Simulation summary

Q: What does r²SCAN+rVV10 give for sodium aluminum germanide (NaAl$_{6}$Ge) (Cmcm)?
A: The cell volume per atom is 17.7 Å3/atom.

Task: estimate the PBEsol+D3(BJ) result for indium aluminum arsenide (InAl$_{2}$As$_{3}$) (P3m1).
Answer: calculated electronic band gap 0.80 eV

Task: estimate the r²SCAN, harmonic result for Be2 C6 N6 Os1 (P$\bar{3}$1m).
Answer: r2SCAN frequency of the lowest optical mode at Γ (negative values denote imaginary frequencies) -337 cm-1, r2SCAN maximum zone-center phonon frequency without the nonanalytic correction 2178 cm-1, lowest r2SCAN vibrational frequency among modes that double the unit cell (negative for an imaginary mode) -356 cm-1, r2SCAN imaginary soft-mode frequency (most negative value, 0 if none) -356 cm-1 and highest r2SCAN phonon frequency 2178 cm-1

Task: estimate the hybrid DFT (HSE06) result for Br1 La1 S1 (P2$_{1}$/c).
Answer: calculated direct band gap 3.78 eV

Q: What does DFT (r2SCAN) give for rock-salt InTe?
A: The D(E) averaged from about 0.2 eV below to about 0.2 eV above E$_{F}$ is 0.469 states/eV per atom, the ⟨v$_{F}$⟩ is 9.650 10⁵ m/s, the intraband plasma frequency ω$_{p}$ (isotropic average) is 6.617 eV and the product of resistivity and electron mean free path, averaged over directions is 12.16 10⁻¹⁶ Ω m².

Q: What does DFT-PBEsol give for BaPbTi2O6 (P4mm)?
A: The formation energy from the elements is -2.81 eV atom⁻¹.

Q: What does DFT (r2SCAN) give for hafnium cobalt hydride (HfCoH$_{6}$) (C2/m)?
A: The formation energy from the elements is -0.14 eV atom⁻¹.

Task: estimate the vdW-DF3-opt2 result for Cl4 N1 O1 Zr4 (P$\bar{3}$m1).
Answer: cell volume per atom 17.8 Å3/atom

Q: What does hybrid DFT (HSE06) give for Ni1 S1 Si1 (Pca2$_{1}$)?
A: The calculated electronic band gap is 0.82 eV.

Q: What does DFT (LDA) give for palladium sulfide (PdS) (P4$_{2}$/mmc)?
A: The cell volume per atom is 18.0 Å3/atom.
Experimentally, PdS (P42/m) has a volume of 17.08 Å³/atom (diffraction).

Q: What does r²SCAN+rVV10 give for F3 K1 O3 Os1 (R3)?
A: The cell volume per atom is 14.1 Å3/atom.

Task: estimate the DFT-PBEsol result for K2Te (Fm-3m).
Answer: crystal density 2.607 g/cm3, mean NN distance 3.492 Å, unit-cell parameter a 8.064 Å and mean bond length between the K site and its 4 nearest neighbours 3.492 Å
Measurements on it find a density of 2.51 g/cm³ (fluorite, X-ray) and a = 8.168 Å (antifluorite).